Task: estimate the DFT (r2SCAN) result for Hg₂Rb (space group Imma).
Answer: average volume per atom 34.7 Å^3/atom

Task: estimate the DFT (LDA) result for a (110) slab of MoNb₂Zr (space group P4/mmm) (d_slab = 4.6 Å) (remark: doubtful: it includes the strain energy of another functional's geometry).
Answer: γ_surf 2.38 J/m^2

Q: What does r2SCAN+rVV10 give for holmium tritelluride (HoTe₃) (space group Cmcm)?
A: The formation enthalpy is -1.06 eV per atom.

Task: estimate the r2SCAN + spin-orbit coupling result for holes in GeO₆Sr₂Zr (space group Fm3̄m).
Answer: (S²σ/τ)_max at T = 300 K 33 ×10¹⁰ W/(m K² s), (S²σ/τ)_max at T = 600 K 66 ×10¹⁰ W/(m K² s) and (S²σ/τ)_max at T = 900 K 86 ×10¹⁰ W/(m K² s)

Q: What does BLYP give for LaPt (space group Cmcm)?
A: The a-axis lattice constant is 4.081 Å, the length of lattice vector b is 11.653 Å and the cell length c is 4.587 Å.
In experiments on LaPt (Cmcm), a = 3.974, b = 11.037, c = 4.558 Å (on the paper's own axes).

Task: estimate the r2SCAN+rVV10 result for AgBr₂Cs₂F₂ (space group Cmce).
Answer: d_NN(Ag–F) 2.11 Å, d_NN(Ag–Br) 2.60 Å and d_NN(Cs–F) 3.12 Å

Q: What does r2SCAN+rVV10 give for Cl₈K₂Pb₃ (space group C2/m)?
A: The principal component of the electric field gradient at the potassium site is -0.61 ×10²¹ V/m², the (V_xx − V_yy)/V_zz at the K site is 0.44, the size of the K NMR quadrupolar coupling C_Q is 0.892 MHz and the max. NQR freq. (K) is 0.460 MHz.

Q: What does hybrid DFT (HSE06) give for Al₂CaTe₄ (space group Cccm)?
A: The computed energy gap is 2.08 eV.

Task: estimate the r2SCAN+rVV10 result for zirconium(IV) sulfide (ZrS₂) (space group P6₃mc).
Answer: root-mean-square displacement of Zr along one axis at 0 K 0.041 Å and root-mean-square displacement of S along one axis at 0 K 0.049 Å

Q: What does DFT-PBEsol give for CoNi₂Pt₆Zn₃ (space group C2/m) (at the lattice parameters of Mg₃Pt₆CoNi₂)?
A: The min. optical phonon freq. at Γ (imag. as negative) is 47.53 cm⁻¹.

Q: What does r2SCAN+rVV10 give for InGeSe glass (atomic ratio In:Ge:Se = 17:23:60) (remark: a learned potential made the glass; this method failed its lab check; its conductivities tend to be low)?
A: The 600 K thermal conductivity by the Allen-Feldman (AF) method is 0.187 W/m-K.

Q: What does r2SCAN + spin-orbit coupling give for Cu2HgSnTeSe3 (space group Cm) (remark: The undoped crystal's own electrons and holes change the coefficient by 10 μV/K or more up to 10²⁰ per cm³ at 300 K, up to 10²⁰ at 600 K and up to 10²⁰ at 900 K, and the second set's often at heavier doping and lower temperature too. Those values, of which some even have their sign reversed, hang on the overlap, and on giving electrons and holes the same relaxation time. r2SCAN can close a real gap)?
A: The intrinsic σ/τ along the most conductive axis at 300 K is 2.9 ×10¹⁸ per Ω m s, the intrinsic σ/τ along the most conductive axis at 600 K is 5.6 ×10¹⁸ per Ω m s, the intrinsic σ/τ along the most conductive axis at 900 K is 9.4 ×10¹⁸ per Ω m s, the relaxation-time-normalized conductivity at 300 K (undoped, second-highest principal value) is 2.5 ×10¹⁸ per Ω m s, the relaxation-time-normalized conductivity at 600 K (undoped, second-highest principal value) is 4.7 ×10¹⁸ per Ω m s and the relaxation-time-normalized conductivity at 900 K (undoped, second-highest principal value) is 7.9 ×10¹⁸ per Ω m s.

Task: estimate the DFT-PBEsol result for a neutral Ba interstitial in Ba8Rh3Ag (space group R-3m) (24-atom cell).
Answer: mean density of states in a window of roughly ±0.4 eV centred on E_F 0.681 states/eV per atom

Task: estimate the vdW-DF3-opt1 result for GePb₂Te₃ (space group P3̄m1) (P = 6 GPa).
Answer: min. optical phonon freq. at Γ (imag. as negative) 61.69 cm⁻¹

Task: estimate the r2SCAN+rVV10 result for C₄H₁₂N₆O₃ (space group P1̄).
Answer: mean net atomic charge of C from Bader analysis 1.04 e, mean net atomic charge of H from Bader analysis 0.28 e, mean net atomic charge of O from Bader analysis -0.59 e and mean net atomic charge of N from Bader analysis -0.95 e

Task: estimate the r2SCAN shifted to the HSE06 gap result for aluminum selenite (Al₂(SeO₃)₃) (space group P6₃/m).
Answer: refractive index at 589 nm (E ⊥ c) 1.78 and refractive index n_c at 589 nm 1.88